La₂Cu(SeO₃)₄ (P2₁/c) by DFT (r2SCAN) (remark: without LO-TO splitting) -> top zone-centre optical mode 844 1/cm
titanium fluoride (TiF) (R3̄m), +2% (0001) biaxial strain, out-of-plane dimension fixed by r2SCAN+D3(BJ) (remark: without LO-TO splitting) -> top zone-centre optical mode 523 1/cm
scheelite-type SmAsO₄ by DFT (r2SCAN) (remark: without LO-TO splitting) -> top zone-centre optical mode 832 1/cm; vs measured: SmAsO4 (I41/amd): highest zone-centre phonon 879 cm⁻¹ (polarised Raman)
yttrium magnesium telluride (Y₂MgTe₄) (Fd3̄m) by r2SCAN+rVV10 (remark: without LO-TO splitting) -> top zone-centre optical mode 235 1/cm
hafnium titanium niobium nitride (Hf₂Ti₂NbN₅) (R3̄m) by DFT (PBEsol) (remark: without LO-TO splitting) -> top zone-centre optical mode 577 1/cm
Sr₃AlO₄F (I4/mcm) by DFT (PBEsol) (remark: without LO-TO splitting) -> top zone-centre optical mode 732 1/cm
lanthanum aluminum selenide (LaAlSe₂) (Pmn2₁) by HISS (remark: without LO-TO splitting) -> top zone-centre optical mode 362 1/cm
Rb2LiAsF6 (Fm-3m) by N12 (remark: without LO-TO splitting) -> top zone-centre optical mode 468 1/cm
AlMoF6 (Fm-3m) by r2SCAN+U (remark: has imaginary modes; without LO-TO splitting) -> top zone-centre optical mode 702 1/cm
Ni2Au3CuSn6 (P-31m) by MACE-MPA-0 (machine-learned potential) (remark: without LO-TO splitting) -> top zone-centre optical mode 203 1/cm
SnGeOF₂ (C2/m) by r2SCAN+rVV10 (remark: without LO-TO splitting) -> top zone-centre optical mode 673 1/cm
intermetallic Sc₅Ag₄Sn (P4/mmm) by PET-OMat-S (machine-learned potential) (remark: without LO-TO splitting) -> top zone-centre optical mode 204 1/cm
thallium lanthanum mercury bromide (TlLaHgBr₆) (P312), at 1 gigapascals by hybrid DFT (HSE06) (remark: without LO-TO splitting) -> top zone-centre optical mode 162 1/cm
BaZnSiS₄ (Ama2) by r2SCAN+rVV10 (remark: without LO-TO splitting) -> top zone-centre optical mode 546 1/cm
MgB9N (R-3m) by DFT (r2SCAN) (remark: without LO-TO splitting) -> top zone-centre optical mode 1210 1/cm
strontium palladium arsenide (SrPdAs) (P6₃/mmc) by DFT (r2SCAN) (remark: without LO-TO splitting) -> top zone-centre optical mode 222 1/cm
BaCa₂MgSi₂O₈ (P3̄) by DFT (r2SCAN) (remark: without LO-TO splitting) -> top zone-centre optical mode 1005 1/cm
ordered Ta₁.₅Nb₀.₅Mo (P4/mmm) by DFT (r2SCAN) (remark: without LO-TO splitting) -> top zone-centre optical mode 224 1/cm
rubidium sodium mercury fluoride (Rb₂NaHgF₆) (Fm3̄m), using the Rb₂NaZnF₆ cell parameters by DFT (r2SCAN) (remark: without LO-TO splitting) -> top zone-centre optical mode 541 1/cm
ordered In₀.₂Al₀.₈Sb (I4̄), using the GaAl₄Sb₅ cell parameters by DFT (PBEsol) (remark: without LO-TO splitting) -> top zone-centre optical mode 322 1/cm
yttrium iron sulfide (YFe₂S₆) (P3̄1m) by DFT (PBEsol) (remark: without LO-TO splitting) -> top zone-centre optical mode 366 1/cm
palladium iridium fluoride (PdIrF₆) (R3̄) by DFT (r2SCAN) (remark: without LO-TO splitting) -> top zone-centre optical mode 578 1/cm
Sr₂LiO₂Br (R3̄m) by DFT (r2SCAN) (remark: without LO-TO splitting) -> top zone-centre optical mode 809 1/cm
calcium zirconium nitride (CaZrN₂) (R3̄m) by DFT (r2SCAN) (remark: without LO-TO splitting) -> top zone-centre optical mode 615 1/cm